DFT results

BaMnRuP2 (I-4m2) | DFT (r2SCAN) | normalized volume derivative of the magnetic moment, (V/M)(dM/dV): 1.20 | hydrostatic bulk modulus: 83.0 GPa
rhombohedral BaHf(BO3)2 (R-3, No. 148) | DFT (r2SCAN) | second-order elastic constant C11: 254 GPa | second-order elastic constant C12: 74.7 GPa | second-order elastic constant C13: 69.5 GPa | second-order elastic constant C33: 88.8 GPa | second-order elastic constant C44: 24.8 GPa | second-order elastic constant C14: 11.9 GPa
cubic K3VO4 (P213, No. 198) | HSE06 with spin-orbit coupling | minimum direct gap minus fundamental gap from HSE06 with spin-orbit coupling: 0.00 eV | SOC-induced band gap narrowing (HSE06): 0.00 eV
tetragonal MnIr3Al2 (P4/mmm, No. 123) | DFT-PBEsol (remark: not the ground state) | formation energy from the elements: -0.66 eV atom⁻¹
RbCuAuCl6 (P1) | hybrid DFT (HSE06) | magnitude of the largest Cu magnetic moment within atomic spheres: 0.64 μB
C15 ZrCo2, +1.6% strain applied along the [001] axis | SevenNet-0 (machine-learned potential) | mean atomic volume: 13.9 A^3/atom [expt.: unstrained ZrCo2 (Fd-3m): volume = 13.89 Å³/atom (diffraction)]
orthorhombic La3Ni4Ge4 (Immm, No. 71) | DFT (r2SCAN) | net spin moment: 0.00 Bohr magnetons per atom
amorphous Al26.8Si8.9Ca3.1O61.2 | r2SCAN+rVV10 (remark: a learned potential made the glass) | electronic dielectric constant εel: 2.67 | static dielectric constant: 7.65
Ag7Cu2 (C2/m), (100) surface, 17.3 Å film | hybrid DFT (HSE06) | calculated energy gap: 0.00 eV
orthorhombic Ag5Al (Cmmm, No. 65), neutral Ag vacancy defect (VAg) (site 2 of 3), supercell of 36 atoms | AM05 | electronic density of states near the Fermi level (within about 0.4 eV): 0.299 states/eV per atom
monoclinic Ti7CuAl6 (P2/m, No. 10) | DFT (LDA) | electronic density of states near the Fermi level (within about 0.4 eV): 0.934 states/eV per atom
trigonal SrB12Cl12 (P31c, No. 159) | DFT (r2SCAN) | 2p-projected electron count per B site in the occupied bands: 2.3 | 3p-projected electron count per Cl site in the occupied bands: 5.3 | centroid of the occupied Cl 3p PDOS (E_VBM = 0): -2.56 eV
hexagonal BP (P-6m2, No. 187), -3% strain applied along the [1-100] axis | rVV10 | energy relative to the unstrained structure: 17.61 meV/atom | σ (uniaxial, tension positive): -11.39 GPa
Ac2O3 (0001)/NaErS2 (0001) heterojunction | r2SCAN+rVV10 with HSE06 band edges (remark: 4f levels left out) | valence band discontinuity ΔEv (positive if higher in Ac2O3): -1.54 eV | conduction band discontinuity ΔEc (positive if higher in Ac2O3): 0.20 eV
alpha-quartz SiO2 (P3221), Ga on Si's site next to Hf on Si's site | hybrid DFT (HSE06) (remark: Ga_Si–Hf_Si(-1) is lower with its parts further apart) | complex binding energy for EF at midgap (energy released on pairing): -0.17 eV | complex binding energy for EF at the CBM (energy released on pairing): -0.17 eV
hexagonal K3HoSi2O7 (P63/mcm, No. 193) | DFT (r2SCAN) (remark: 4f levels left out) | hull distance: 0.0 meV/atom | crystallographic density Dx: 3.75 g/cm^3
tetragonal HgBeSe2 (I-42d, No. 122), substitutional N impurity at the Se site (NSe) | r2SCAN with HSE06 band edges (remark: further charges may be stable) | ε(+1/-1) − Ev: 0.19 eV | Ec − ε(+1/-1): 1.67 eV
Cs3Zr2P5S18 (Cc) | hybrid DFT (HSE06) | calculated minimum direct band gap: 2.93 eV | calculated Eg^SOC: 2.91 eV
PtNi7 (P-6m2), +1.2% biaxial strain in the (0001) plane | DFT-PBEsol | calculated energy gap: 0.00 eV
triclinic Sn3Pb3SeSTe4 (P1, No. 1), (2+2) SL | PET-OMat-S (machine-learned potential) | formation energy from the elements: -0.39 eV atom⁻¹
tetragonal AgCu2InF8 (I-4, No. 82) | r2SCAN+U | width of the fully spin-polarized energy window below the VBM: 0.04 eV | spin splitting between the conduction band edges: 1.00 eV
tetragonal DyCuOSe (P4/nmm, No. 129), p-type conduction | hybrid DFT (HSE06) | Seebeck coefficient at 900 K and a carrier concentration of 1e+18 cm⁻³: 727 μV/K | Seebeck coefficient at 900 K and a carrier concentration of 1e+19 cm⁻³: 528 μV/K | Seebeck coefficient at 900 K and a carrier concentration of 1e+20 cm⁻³: 332 μV/K | Seebeck coefficient at 900 K and a carrier concentration of 1e+21 cm⁻³: 146 μV/K
Ca2Pd4InAs3 (P-4m2) | DFT (r2SCAN) | color coordinate L*: 77 | redness (a*): 1 | CIELAB b*: 23 | CIELAB chroma C*: 23
triclinic C22H24N2NiO8 (P-1, No. 2) | r2SCAN+rVV10 | effective density of states in the valence band at 300 K: 7e+20 per cm³ | spacing between the uppermost valence band and the next one of like spin: 0.23 eV | E_VBM − E_VBM(opposite spin): 0.21 eV